{"compound": "rocksalt InP", "space_group": "Fm-3m", "method": "DFT (r2SCAN)", "V/N [Å3/atom]": 20.8, "observed": "InP (F-43m): volume 25.41 Å³/atom (diffraction)"}
{"compound": "InSb2Se3", "space_group": "C2/m", "method": "r2SCAN+rVV10", "magnetic moment [μB/atom]": 0.00}
{"compound": "cesium vanadium sulfide (CsVS3)", "space_group": "C2221", "method": "PET-OMat-S (machine-learned potential)", "V/N [Å3/atom]": 27.8}
{"compound": "LiLa2TaO6", "space_group": "P21/c", "method": "DFT (r2SCAN)", "highest polar longitudinal optical phonon frequency [1/cm]": 658}
{"compound": "MgZr3Zn4", "space_group": "I4/mmm", "method": "DFT (r2SCAN)", "lowest principal resistivity ρ_min at 300 K (phonon scattering only) [micro-ohm cm]": 31.24}
{"compound": "yttrium rhodium oxide (YRh3O6)", "space_group": "Cmmm", "method": "DFT (r2SCAN)", "⟨V_Bader⟩(Y) [Å3]": 11.9, "⟨V_Bader⟩(Rh) [Å3]": 13.3, "⟨V_Bader⟩(O) [Å3]": 10.7}
{"compound": "Bi2Ge3Te6", "space_group": "R3m", "method": "r2SCAN+rVV10", "mean on-site interatomic force constant (IFC) for Bi [N/m]": 72, "mean on-site interatomic force constant (IFC) for Ge [N/m]": 68, "mean on-site interatomic force constant (IFC) for Te [N/m]": 74}
{"compound": "molybdenum chromium germanide (Mo3Cr3Ge2)", "space_group": "R32", "method": "PET-OMat-S (machine-learned potential)", "elastic stiffness constant C44 [GPa]": 111.2, "Poisson's ratio (Voigt–Reuss–Hill average)": 0.307, "polycrystalline longitudinal sound velocity [km s⁻¹]": 6.491, "transverse elastic wave velocity in the polycrystal [km s⁻¹]": 3.425, "θ_D from elastic constants [K]": 476.8}
{"compound": "glassy Si0.58Al0.42O1.79", "method": "r2SCAN with HSE06's shift", "remark": "a learned potential made the glass", "calculated Tauc optical gap [eV]": 6.482, "refractive index n at λ = 633 nm": 1.508}
{"compound": "Mg36TcIr17", "space_group": "P4/mmm", "system": "no spin", "method": "DFT (r2SCAN)", "ΔE_f [eV atom⁻¹]": -0.31}
{"compound": "magnesium lead tin selenide (Mg2PbSnSe4)", "space_group": "P2/m", "method": "DFT (r2SCAN)", "wavenumber of the lowest-lying optical phonon at the Brillouin zone centre (negative if imaginary) [1/cm]": 41.62}
{"compound": "intermetallic Ba2SrMg", "space_group": "P4/mmm", "method": "DFT (r2SCAN)", "logarithmic derivative of the magnetic moment with respect to volume": 2.01, "hydrostatic bulk modulus [GPa]": 12.1}
{"compound": "rubidium potassium gadolinium iodide (Rb2KGdI6)", "space_group": "C2", "method": "hybrid DFT (HSE06)", "calculated band gap [eV]": 4.19}
{"compound": "Li3Mn2ZrSe6", "space_group": "C2/m", "method": "DFT (r2SCAN)", "μ_0M [T]": 0.44, "spin polarisation P(E_F) [%]": 100}
{"compound": "sodium lithium technetium bromide (NaLiTcBr6)", "space_group": "P-31c", "method": "r2SCAN+rVV10 shifted to the HSE06 gap", "calculated excess of the optical onset over the energy gap [eV]": 0.06, "optical absorption edge at 10 μm⁻¹ (direct transitions only) [eV]": 2.85, "direct contribution to the absorption coefficient at 589 nm [per μm]": 0.00, "theoretical maximum power conversion efficiency of a 0.5 μm thick solar cell from direct absorption [%]": 8.5}
{"compound": "gold indium telluride (AuIn2Te)", "space_group": "R-3m", "method": "r2SCAN+rVV10", "colour parameter L*": 84, "a* (CIELAB colour)": 2, "CIELAB b*": 0.00, "C*_ab": 2}